Calculated properties

## orthorhombic Cs2CuI3Br (Immm)
HSE06 hybrid DFT results
sizes of the largest moments within atomic spheres (Cu): 0.45 μB
sizes of the largest moments within atomic spheres (I): 0.10 μB

## rhombohedral perovskite LaNiO3
HSE06 hybrid DFT results
sizes of the largest moments within atomic spheres (Ni): 1.19 μB

## tetragonal FrF2 (I4/mmm)
HSE06 hybrid DFT results
sizes of the largest moments within atomic spheres (F): 0.48 μB

## tetragonal NiRhO4 (I4_1md)
HSE06 hybrid DFT results
sizes of the largest moments within atomic spheres (Ni): 1.08 μB
sizes of the largest moments within atomic spheres (O): 0.17 μB

## rhombohedral NiMnTi2O6 (R3)
HSE06 hybrid DFT results
sizes of the largest moments within atomic spheres (Mn): 4.16 μB
sizes of the largest moments within atomic spheres (Ni): 1.72 μB

## blödite-type Na2Co(SO4)2·4H2O
HSE06 hybrid DFT results
sizes of the largest moments within atomic spheres (Co): 2.66 μB

## Sr2FeAl3O8 (P21)
HSE06 hybrid DFT results
sizes of the largest moments within atomic spheres (Fe): 3.80 μB
sizes of the largest moments within atomic spheres (O): 0.16 μB

## trigonal CaMnTeO6 (P-31c)
HSE06 hybrid DFT results
sizes of the largest moments within atomic spheres (Mn): 2.63 μB

## rhombohedral MnO2 (R-3m)
HSE06 hybrid DFT results
sizes of the largest moments within atomic spheres (Mn): 2.70 μB
measured: MnO2 (rutile, P42/mnm): ordered moment 2.34 μB (for Mn, neutron scattering)

## CoFe3V2(PO4)6 (P1)
HSE06 hybrid DFT results
sizes of the largest moments within atomic spheres (Fe): 4.01 μB
sizes of the largest moments within atomic spheres (Co): 3.09 μB
sizes of the largest moments within atomic spheres (V): 1.59 μB
sizes of the largest moments within atomic spheres (O): 0.12 μB

## tetragonal Ba2CrO3Cl (P4/nmm)
HSE06 hybrid DFT results
sizes of the largest moments within atomic spheres (Cr): 2.35 μB

## RbMnInCl4 (P21/m)
HSE06 hybrid DFT results
sizes of the largest moments within atomic spheres (Mn): 4.30 μB